Computed values

Cd4S2SeTe (Pmm2), at 1.5 GPa by rev-vdW-DF2 => volume 24 Å³/atom
FePtPdNi (Pmmm), -3.6% biaxial strain in the (001) plane by DFT (PBE) => volume 13 Å³/atom
Cs$_2$Cr$_2$Cl$_5$F (C2) by r2SCAN+U+rVV10 => volume 26 Å³/atom
rocksalt tin arsenide (Fm$\bar{3}$m), -1% uniaxial strain along [001] by SevenNet-0 (machine-learned potential) => volume 25 Å³/atom
ordered Ge$_{0.25}$Si$_{0.75}$ (Fmm2), +2% uniaxial strain along [100] by r2SCAN meta-GGA => volume 22 Å³/atom
boron arsenide (Fmm2) by DFT-LDA => volume 18 Å³/atom; vs expt.: BAs (F-43m): volume 13.63 Å³/atom (diffraction)
galena (lead sulfide) (Fm$\bar{3}$m) by PET-OMat-S (machine-learned potential) => volume 27 Å³/atom; vs expt.: volume 25.86 Å³/atom (120 K, diffraction)
rubidium chromium hydride RbCrH$_4$ (R3m) by r2SCAN meta-GGA => volume 17 Å³/atom
ScMgSi (P-62m) by r2SCAN meta-GGA => volume 19 Å³/atom
La2Sc2Pb2C (I4/mmm) by DFT-LDA => volume 24 Å³/atom
calcium fluoride (Fm$\bar{3}$m), +1% biaxial strain in the (111) plane by DFT (PBEsol) => volume 13 Å³/atom; vs expt.: unstrained CaF2 (Fm-3m): volume 13.59 Å³/atom (diffraction)
lithium cobalt nickel silicide Li$_5$CoNi$_2$Si$_4$ (P$\bar{3}$m1) by DFT (PBEsol) => volume 11 Å³/atom
rubidium copper tantalum sulfide Rb$_2$CuTaS$_4$ (Fddd) by r2SCAN+rVV10 => volume 27 Å³/atom; vs expt.: volume 28.19 Å³/atom (diffraction)
thallium chloride (Cmcm) by r2SCAN+rVV10 => volume 30 Å³/atom; vs expt.: TlCl (Pm-3m): volume 29.68 Å³/atom (diffraction)
3R-WSe2 (R3m) by GFN1-xTB (tight binding) (remark: doubtful: it relaxed to a cell whose proportions differ from the given one's by over 8%) => volume 19 Å³/atom; vs expt.: WSe2 (P63/mmc): volume 20.15 Å³/atom (diffraction)
tantalum (Im$\bar{3}$m), +1.5% biaxial strain in the (001) plane by r2SCAN meta-GGA => volume 18 Å³/atom; vs expt.: unstrained Ta (Im-3m): volume 18.01 Å³/atom (diffraction)
Mo2IrCu (P4mm) by r2SCAN meta-GGA => volume 14 Å³/atom
ordered Ta$_{0.75}$Nb$_{0.25}$C (I4/mmm) by rev-vdW-DF2 => volume 11 Å³/atom
sulfur (R$\bar{3}$) by r2SCAN+rVV10 => volume 23 Å³/atom; vs expt.: volume 24.10 Å³/atom (diffraction)
antiperovskite Sc3InC (Pm-3m) by r2SCAN meta-GGA => volume 19 Å³/atom
thallium magnesium vanadium oxide TlMgVO$_4$ (P6$_3$) by r2SCAN meta-GGA => volume 17 Å³/atom
gamma-Cu3Sn (Fm-3m) by DFT (PBEsol) => volume 14 Å³/atom; vs expt.: Cu3Sn (Cmcm): volume 14.29 Å³/atom (293 K, diffraction)
Tc$_3$O$_8$F$_5$ (P$\bar{1}$) by r2SCAN+rVV10 => volume 13 Å³/atom
wurtzite CdS (P63mc), +1% biaxial strain in the (0001) plane by Stillinger-Weber (force field) => volume 25 Å³/atom; vs expt.: unstrained CdS (P63mc): volume 25.12 Å³/atom (diffraction)
Tl$_{3}$Hg$_{4}$Pd$_{2}$Pr (Amm2) by DFT (PBEsol) => volume 22 Å³/atom
nickel(III) oxide (Cc) by r2SCAN+U => volume 9 Å³/atom
hexagonal La2O2S (P-3m1), at 6 GPa by DFT (PBEsol) => volume 18 Å³/atom; vs expt.: La2O2S (P-3m1) at ambient pressure: volume 19.70 Å³/atom (diffraction)
rocksalt magnesium oxide, -2.4% biaxial strain in the (001) plane by rigid-ion Morse (force field) => volume 9 Å³/atom; vs expt.: unstrained MgO (Fm-3m): volume 9.33 Å³/atom (298 K, diffraction)
Li2CO3 (P63/mcm) by HSE06 hybrid DFT => volume 8 Å³/atom; vs expt.: Li2CO3 (C2/c): volume 9.88 Å³/atom (diffraction)
zirconium hafnium carbide Zr$_2$HfC$_3$ (P$\bar{3}$m1) by rev-vdW-DF2 => volume 13 Å³/atom
K$_2$Au intermetallic (I4/mcm) by r2SCAN meta-GGA => volume 40 Å³/atom
mercuric fluoride (Fm$\bar{3}$m), at 3 GPa by DFT (PBE) => volume 14 Å³/atom; vs expt.: HgF2 (Fm-3m) at ambient pressure: volume 14.17 Å³/atom (diffraction)